Calculated properties

Crystal & Space group & System & measured & Functional & Result \\
\hline
La$_2$NiIrB$_2$N$_2$ & No. 115 & - & - & r2SCAN meta-GGA & states at the Fermi level per eV per atom of its element (La 5d) 0.38; states at the Fermi level per eV per atom of its element (La 4f) 0.071; states at the Fermi level per eV per atom of its element (Ni 3d) 0.22; states at the Fermi level per eV per atom of its element (Ir 5d) 0.28; states at the Fermi level per eV per atom of its element (B 2p) 0.11; states at the Fermi level per eV per atom of its element (N 2p) 0.080 \\
VCr$_3$Al & No. 8 & - & - & r2SCAN meta-GGA & quadrupole coupling size (Al) 3.42 MHz; highest NQR line (Al) 0.982 MHz \\
Ag3VSe3S & R3m & (0001) surface, ending in 3 Ag over S, from the bulk band edges & - & r2SCAN+rVV10 & surface ionization energy 5.99 eV \\
C15 NbCr$_2$ & - & - & a = 6.991 Å (polycrystal, powder X-ray diffraction) & r2SCAN meta-GGA & lattice constant a 6.911 Å \\